DFT (LDA) run on Sn₇Ge₄Si (No. 156) finished: density of states within about 0.4 eV of the Fermi level = 0.132 states/eV per atom
DFT (PBEsol) run on Ba₂Rh₃PdSb₄ (No. 21) finished: density of states within about 0.4 eV of the Fermi level = 0.635 states/eV per atom
hybrid DFT (HSE06) run on RhNiAuIn (No. 216), Au_Ni[0] defect, 32 atoms/cell finished: density of states within about 0.4 eV of the Fermi level = 0.274 states/eV per atom
DFT (LDA) run on ordered TaW₀.₂₅Mo₀.₇₅ (No. 47), v_Ta[0] defect (next to 4 Mo and 4 W), 32 atoms/cell finished: density of states within about 0.4 eV of the Fermi level = 0.810 states/eV per atom
r2SCAN+SOC run on ordered Zr₀.₅Ti₀.₅PtSi (No. 26) finished: density of states within about 0.4 eV of the Fermi level = 0.332 states/eV per atom
AM05 run on LaCuZn2Ge (Fmm2) finished: density of states within about 0.4 eV of the Fermi level = 0.394 states/eV per atom
hybrid DFT (HSE06) run on TiCdMg₂ (No. 123) finished: density of states within about 0.4 eV of the Fermi level = 0.621 states/eV per atom, highest zone-centre vibration of the computed cell = 294.2 cm⁻¹
GAM run on Hf3Ti4N7 (R-3m) finished: density of states within about 0.4 eV of the Fermi level = 0.385 states/eV per atom
DFT (LDA) run on GeTe₂ (No. 14), 3 GPa finished: density of states within about 0.4 eV of the Fermi level = 0.296 states/eV per atom
DFT (r2SCAN) run on Nb2W2S3Se5 (Pm), I substituting for Se (site 1 of 5), 1 in 10 finished: density of states within about 0.4 eV of the Fermi level = 0.354 states/eV per atom
rSCAN run on ordered VMoSi₃.₅Ge₀.₅ (No. 8) finished: density of states within about 0.4 eV of the Fermi level = 0.310 states/eV per atom
HISS run on ordered Ir₂RhCoAl₃.₅Ga₀.₅ (No. 12), closely spaced dopants (remark: doubtful) finished: density of states within about 0.4 eV of the Fermi level = 0.251 states/eV per atom
hybrid DFT (HSE06) run on WPt₅ (No. 155), v_Pt[0] defect (next to 10 Pt and 2 W), 24 atoms/cell finished: density of states within about 0.4 eV of the Fermi level = 0.619 states/eV per atom
BEEF-vdW run on InGeGaTe3 (Fmm2) finished: density of states within about 0.4 eV of the Fermi level = 0.391 states/eV per atom
DFT (PBEsol) run on CoAlSi (No. 129) finished: density of states within about 0.4 eV of the Fermi level = 0.516 states/eV per atom
hybrid DFT (HSE06) run on Mg₄Cu₃AgSb₄ (No. 215) finished: density of states within about 0.4 eV of the Fermi level = 0.086 states/eV per atom
optB88-vdW run on Au₂ZnGa₃ (No. 115) finished: density of states within about 0.4 eV of the Fermi level = 0.322 states/eV per atom
r2SCAN+SOC run on La₃Pd₂CuIn₃ (No. 157), Pd_In[0] defect, 27 atoms/cell finished: density of states within about 0.4 eV of the Fermi level = 0.578 states/eV per atom
DFT (PBEsol) run on Mg₂RhAl₃ (No. 166) finished: density of states within about 0.4 eV of the Fermi level = 0.346 states/eV per atom, shear modulus (Hill average) = 63.30 GPa, Young's modulus (Hill average) = 156.2 GPa, elastic constant C11 = 168.4 GPa, elastic constant C12 = 53.91 GPa, elastic constant C13 = 54.41 GPa
DFT (LDA) run on Mn₆CN₂ (No. 162) finished: density of states within about 0.4 eV of the Fermi level = 1.009 states/eV per atom, spin polarisation near the Fermi level = 16.61 %, largest spin moment on one atom = 1.839 μB
DFT (r2SCAN) run on ScNi₂Si₃ (No. 139), [100] axis strained uniaxially by +2% finished: density of states within about 0.4 eV of the Fermi level = 0.461 states/eV per atom, energy relative to the unstrained cell = 3.080 meV/atom, uniaxial stress, positive in tension = 3.631 GPa
OFR2 run on WV2O6 (P42/mnm) finished: density of states within about 0.4 eV of the Fermi level = 0.434 states/eV per atom, spin polarisation near the Fermi level = 93.61 %, largest spin moment on one atom = 1.724 μB; vs measured: ordered moment 0.9 μB (for V, neutron powder diffraction)
TM run on Li₂Cu₃Ni₃ (No. 69) finished: density of states within about 0.4 eV of the Fermi level = 0.870 states/eV per atom
DFT (LDA) run on InGaAlSbP4 (Pm) finished: density of states within about 0.4 eV of the Fermi level = 0.155 states/eV per atom, highest zone-centre vibration of the computed cell = 408.4 cm⁻¹
DFT (r2SCAN) run on Y₆Zn₃Si₂Ge (No. 12) finished: density of states within about 0.4 eV of the Fermi level = 0.470 states/eV per atom, shear modulus (Hill average) = 35.47 GPa, Young's modulus (Hill average) = 91.55 GPa, energy of mixing from Y2ZnSi and Y2ZnGe in the P4/mmm structure = 0.040 meV/atom, Poisson's ratio (Hill average) = 0.290, longitudinal speed of sound in a polycrystal = 4.720 km/s
mBEEF run on Sr₃Pt₄Al₄ (No. 121) finished: density of states within about 0.4 eV of the Fermi level = 0.441 states/eV per atom
DFT (r2SCAN) run on Y₃Fe₂Ge₇ (No. 10), Sb_Ge defect (site 4 of 4), 1 in every 14 substituted (remark: doubtful: the average over energy may be far from the value at the Fermi level itself, and can even change the other way) finished: density of states within about 0.4 eV of the Fermi level = 0.543 states/eV per atom
DFT (r2SCAN) run on Ta₄Mo₃Pt (No. 47) finished: density of states within about 0.4 eV of the Fermi level = 0.581 states/eV per atom, highest zone-centre vibration of the computed cell = 252.2 cm⁻¹
hybrid DFT (HSE06) run on ordered Sn₀.₅Ge₀.₄Si₀.₁ (No. 8), Sb_Sn defect (site 5 of 5), 6.67% Sb doping finished: density of states within about 0.4 eV of the Fermi level = 0.177 states/eV per atom
N12 run on Nb₁₀Mo (No. 12), 4 GPa finished: density of states within about 0.4 eV of the Fermi level = 1.305 states/eV per atom
SOGGA11 run on ScFeGe (I4/mmm), spins ferromagnetic finished: density of states within about 0.4 eV of the Fermi level = 0.734 states/eV per atom, spin polarisation near the Fermi level = -17.12 %, largest spin moment on one atom = 0.357 μB; vs measured: ScFeGe (hexagonal Fe2P-type, P-62m): ordered moment 0.53 μB (single crystal, for Fe, 4 K, single-crystal neutron diffraction)
r2SCAN-L run on WZn₆ (No. 225) (remark: doubtful) finished: density of states within about 0.4 eV of the Fermi level = 0.522 states/eV per atom